{"compound": "Nb6W5Fe", "space_group": "Immm", "method": "DFT-r2SCAN", "net magnetization [μ_B/atom]": 0.00}
{"compound": "monoclinic EuYbI₄", "space_group": "P2/m", "method": "r²SCAN+rVV10", "net magnetization [μ_B/atom]": 1.17}
{"compound": "rhombohedral Ag₆SbF₁₂", "space_group": "R-3", "method": "DFT-r2SCAN", "net magnetization [μ_B/atom]": 0.05}
{"compound": "Mn4NiAl5", "space_group": "P4/mmm", "expt.": "Ni0.2Mn0.8Al (alloy, Pm-3m): saturation moment per atom 0.62 μB (4 K, vibrating sample magnetometry)", "method": "DFT-r2SCAN", "net magnetization [μ_B/atom]": 0.00}
{"compound": "monoclinic FeCoGe₂", "space_group": "C2/m", "method": "DFT-r2SCAN", "net magnetization [μ_B/atom]": 0.00}
{"compound": "monoclinic YPSe₃", "space_group": "Pc", "method": "r²SCAN+rVV10", "net magnetization [μ_B/atom]": 0.00}
{"compound": "CrWN2", "space_group": "Cm", "system": "-1.5% biaxial strain in the (001) plane", "method": "TM", "net magnetization [μ_B/atom]": 0.00}
{"compound": "Na2GaIO6", "space_group": "R3", "method": "DFT-r2SCAN", "net magnetization [μ_B/atom]": 0.00}
{"compound": "Gd3SbO3", "space_group": "C2/m", "system": "at 20 GPa", "method": "DFT-PBEsol", "remark": "not the ground state", "net magnetization [μ_B/atom]": 3.00}
{"compound": "ZnSiAsP", "space_group": "Cc", "method": "DFT-r2SCAN", "net magnetization [μ_B/atom]": 0.00}
{"compound": "trigonal Ni₂P₂O₇ (nickel(II) pyrophosphate)", "space_group": "P-31m", "method": "r²SCAN+U", "net magnetization [μ_B/atom]": 0.00}
{"compound": "LiGe", "space_group": "Cmcm", "method": "DFT-PBEsol", "net magnetization [μ_B/atom]": 0.00}
{"compound": "ZrRuGe", "space_group": "Ima2", "method": "DFT-r2SCAN", "net magnetization [μ_B/atom]": 0.00}
{"compound": "orthorhombic dicalcium silicide", "method": "DFT-r2SCAN", "net magnetization [μ_B/atom]": 0.00}
{"compound": "orthorhombic Sc₃MgGa", "space_group": "Cmcm", "method": "DFT-r2SCAN", "net magnetization [μ_B/atom]": 0.17}
{"compound": "orthorhombic ScFeC₂", "space_group": "Amm2", "method": "DFT (LDA)", "net magnetization [μ_B/atom]": 0.16}
{"compound": "CsNiPaSe3", "space_group": "P21/m", "method": "r²SCAN+rVV10", "net magnetization [μ_B/atom]": 0.01}
{"compound": "Sr2ZrNbO6", "space_group": "Fm-3m", "method": "DFT-r2SCAN", "net magnetization [μ_B/atom]": 0.00}
{"compound": "Mg2(O2)F5", "space_group": "Cmmm", "method": "DFT-r2SCAN", "net magnetization [μ_B/atom]": 0.11}
{"compound": "tetragonal Fe₄IrCoGe₂", "space_group": "P-4m2", "method": "DFT-PBEsol", "net magnetization [μ_B/atom]": 1.24}
{"compound": "orthorhombic Ca₃Lu₂Ge₅", "space_group": "Pnma", "method": "DFT-r2SCAN", "net magnetization [μ_B/atom]": 0.00}
{"compound": "trigonal TlMgUCl₆", "space_group": "P-31c", "method": "r²SCAN+U", "net magnetization [μ_B/atom]": 0.33}
{"compound": "monoclinic ordered Rb₀.₅K₀.₅MnBr₃", "space_group": "C2/c", "method": "r²SCAN+U+rVV10", "net magnetization [μ_B/atom]": 0.00}
{"compound": "monoclinic CsTiGeI₆", "space_group": "C2", "method": "r²SCAN+U+rVV10", "net magnetization [μ_B/atom]": 0.11}
{"compound": "orthorhombic Pd₆SiB", "space_group": "Pmc2₁", "method": "DFT-r2SCAN", "net magnetization [μ_B/atom]": 0.00}
{"compound": "monoclinic GaH₂P₃O₁₀·2H₂O", "space_group": "P2/c", "method": "HSE06+D3", "net magnetization [μ_B/atom]": 0.00}
{"compound": "MnSb2O6", "space_group": "P42/mnm", "expt.": "MnSb2O6 (trigonal chiral layered, P321): saturation moment per atom 0.5444 μB (powder, in a saturating field, 2.4 K, pulsed-field magnetisation)", "method": "DFT-r2SCAN", "remark": "not the ground state", "net magnetization [μ_B/atom]": 0.55}
{"compound": "tetragonal TlNi₂Se₂", "space_group": "I4/mmm", "method": "DFT-r2SCAN", "net magnetization [μ_B/atom]": 0.00}
{"compound": "monoclinic YTh₃C₂As₂", "space_group": "C2", "method": "DFT-r2SCAN", "net magnetization [μ_B/atom]": 0.00}
{"compound": "hexagonal FeCoAs", "space_group": "P-62m", "method": "DFT-r2SCAN", "net magnetization [μ_B/atom]": 0.00}
{"compound": "orthorhombic Th₂Cu₂Sn", "space_group": "Cmmm", "method": "r²SCAN+rVV10", "net magnetization [μ_B/atom]": 0.00}
{"compound": "monoclinic Cu₂IrO₅", "space_group": "C2/c", "method": "DFT-r2SCAN", "net magnetization [μ_B/atom]": 0.00}